When Fe3GaTe2 (P63/mmc) is measured, the saturation moment per atom is 0.8039 μB (hexagonal layered, 2 K, SQUID magnetometry).
Q: What does r2SCAN meta-GGA give for hexagonal FGaT (space group P63/mmc)?
A: The total magnetic moment per atom is 1.22 μB/atom.

Task: estimate the r2SCAN+rVV10 result for Ba3SbI3 (space group Pmmm).
Answer: total magnetic moment per atom 0.00 μB/atom

Task: estimate the r2SCAN+rVV10 result for rhombohedral CoSCl (space group R3m).
Answer: total magnetic moment per atom 0.00 μB/atom

Q: What does r2SCAN meta-GGA give for cubic LiRh2Al (space group Fm-3m)?
A: The total magnetic moment per atom is 0.00 μB/atom.

Task: estimate the DFT (PBE) result for cubic YAuPb (space group F-43m).
Answer: total magnetic moment per atom 0.00 μB/atom

Q: What does r2SCAN meta-GGA give for tetragonal RbZnSb2 (space group I4/mmm)?
A: The total magnetic moment per atom is 0.00 μB/atom.

Task: estimate the HSE06+D3 result for 3R-molybdenum disulfide.
Answer: total magnetic moment per atom 0.00 μB/atom

Task: estimate the r2SCAN meta-GGA result for hexagonal NaLiPd2 (space group P-6m2).
Answer: total magnetic moment per atom 0.00 μB/atom

Q: What does DFT (PBEsol) give for the tetragonal MnFePdNi (110) surface (space group P4mm) (5.7 Å film)?
A: The total magnetic moment per atom is 1.98 μB/atom.

Q: What does r2SCAN meta-GGA give for orthorhombic lead formate (space group P21212)?
A: The total magnetic moment per atom is 0.00 μB/atom.

Task: estimate the r2SCAN meta-GGA result for hexagonal TbIrBi (space group P63mc) (remark: 4f moments left out).
Answer: total magnetic moment per atom 0.00 μB/atom

Task: estimate the r2SCAN+U result for monoclinic Cd2MnI6 (space group Pm).
Answer: total magnetic moment per atom 0.00 μB/atom